crystal & symmetry & system & functional & magnetic moment [μB per atom] & experiment \\
\hline
trimanganese silicide & Pm-3n & magnetic moments reversed on every other (111) plane & MS-B86bl & 0.00 & - \\
ScMnSi (scandium manganese silicide) & P-62m & - & r2SCAN & 0.00 & - \\
NpGa4 & Imma & - & r2SCAN & 0.00 & - \\
VTl2I4Br2 & C2/m & - & r2SCAN+U+rVV10 & 0.11 & - \\
Ti3Pt2Ga2 intermetallic & C2/m & - & r2SCAN & 0.00 & - \\
Nb2FeIr3 intermetallic & Cmmm & - & PBEsol & 0.03 & - \\
CrPSe3 & P-1 & - & r2SCAN+rVV10 & 0.60 & - \\
TiFeCoSi (titanium iron cobalt silicide) & F-43m & - & r2SCAN & 0.00 & saturation moment per atom 0.3108 μB (magnetometry) \\